DFT results

## cation-ordered wurtzite Zn3WN4
r2SCAN meta-GGA results
α_e: 1.05
electron-polaron binding energy E_b: 71 meV
electron polaron mass: 1.0 m₀
Fröhlich α (holes): 1.36
polaron binding energy E_p (holes): 92 meV
polaron-renormalized hole effective mass: 1.8 m₀

## WPt3 [P4/mmm]
r2SCAN meta-GGA results
ΔE_f: -0.2 eV atom⁻¹

## MgCd2S3 [Cmc21]
AMSET without the carriers' screening of phonons (r2SCAN's bands fitted to HSE06's, with spin-orbit coupling) results
μ_n at 600 K from AMSET: 52 cm²/Vs
(S²σ)_max (n-type, T = 600 K, AMSET): 3.1 μW/(cm K²)
AMSET-predicted Seebeck coefficient α at 600 K for 10¹⁹ cm⁻³ electron doping: -202 μV K⁻¹
maximum n-type thermoelectric figure of merit at 600 K for an assumed κ_L: 0.16
electron mobility μ_e at 600 K along the second-highest-mobility axis (AMSET): 53 cm²/Vs
intrinsic electron–polar-phonon scattering rate at 600 K: 132.1 per ps

## tetragonal ScTiN2 [I4_1/amd, no. 141], spin-orbit: if heavy
r2SCAN with the coupling to phonons results
Sommerfeld constant from r2SCAN with any spin-orbit coupling correction included: 4.89 mJ/(mol K²)

## orthorhombic LaNiZn3 [Cmcm, no. 63]
r2SCAN meta-GGA results
σ_abs/V for a small spherical nanoparticle in water at λ = 400–700 nm: 18 μm²/μm³
σ_abs/V for a small spherical nanoparticle in water at λ = 700–1350 nm: 4.9 μm²/μm³

## ZrCuSiAs [P4/nmm]
r2SCAN meta-GGA results
absolute value of the nuclear quadrupole coupling constant of arsenic: 77.7 MHz
highest zero-field quadrupole resonance frequency of the As nuclei: 38.9 MHz

## calcite CaCO3 [R-3c]
HSE06 hybrid DFT results
high-frequency relative permittivity: 2.54
refractive index: 1.59
birefringence δ: 0.164
R (below E_g): 0.052
electronic polarizability α_e: 4.97 Å³ per formula unit
experimental value: electronic permittivity = 2.63 (in the basal plane, infrared reflectance), refractive index = 1.601 (calcite, at 589 nm, single value for anisotropic crystal), size of the birefringence = 0.17 (calcite, single crystal, visible light)

## monoclinic Ta2O5 [C2/m, no. 12]
r2SCAN meta-GGA results
c-axis hole mass m_h,c: 1.2 m₀
b-axis hole effective mass: 2.5 m₀
effective hole mass parallel to a: 20 m₀

## triclinic Rb2SnTeSe2 [P-1, no. 2], 119Sn Mössbauer spectrum
r2SCAN+rVV10 results
isomer shift at Sn nuclei (CaSnO3 or SnO2 standard): 1.60 mm/s
Mössbauer quadrupole splitting of tin: 1.14 mm/s
main component V_zz of the EFG tensor at Sn: -12.4 ×10²¹ V/m²
η_Q(Sn): 0.82

## tetragonal Cs2RbTaPo4 [I-42m, no. 121]
r2SCAN+rVV10 results
atomization energy per atom: 3.28 eV atom⁻¹
mass density: 6.01 g/cm^3
ΔE_f with SOC: -0.650 eV atom⁻¹

## Mg2SnS4 [Pnma], Sn on S's site, site 8d at 0.17 0.5 0.24
DD-RSH-CAM results
transition level (+4/+3) above E_v: 0.49 eV
transition level (+4/+3) below E_c: 3.40 eV
triple donor level (+3/+2) above E_v: 1.16 eV
triple donor level (+3/+2) below E_c: 2.73 eV
double donor level (+2/+1) above E_v: 2.47 eV
double donor level (+2/+1) below E_c: 1.41 eV

## cubic Ca8N4S [F-43m, no. 216]
r2SCAN meta-GGA results
rate of change of the band gap with pressure: 7.3 meV/GPa
calculated change in band gap per unit volumetric strain: -0.40 eV
calculated a_V (lowest direct gap): -0.40 eV
bulk modulus B: 54.6 GPa

## orthorhombic GdMoB4 [Pbam, no. 55]
r2SCAN meta-GGA results
absolute value of the nuclear quadrupole coupling constant of molybdenum: 1.40 MHz
highest zero-field quadrupole resonance frequency of the Mo nuclei: 0.407 MHz

## cubic MoCr [Pm-3m, no. 221]
r2SCAN meta-GGA results
Fermi-level density of states: 0.51 per eV per atom

## tetragonal YZrGa6 [P4/mmm, no. 123]
r2SCAN meta-GGA results
NN Ga–Ga separation: 2.91 Å
first-neighbor distance r(Zr–Ga): 2.91 Å
first-neighbor distance r(Y–Ga): 2.94 Å

## trigonal ScMgPd2Al2 [P-3m1, no. 164]
r2SCAN meta-GGA results
Sc 3d partial density of states at the Fermi level per eV per Sc atom: 0.99
Pd 4d partial density of states at the Fermi level per eV per Pd atom: 0.18
Al 3p partial density of states at the Fermi level per eV per Al atom: 0.53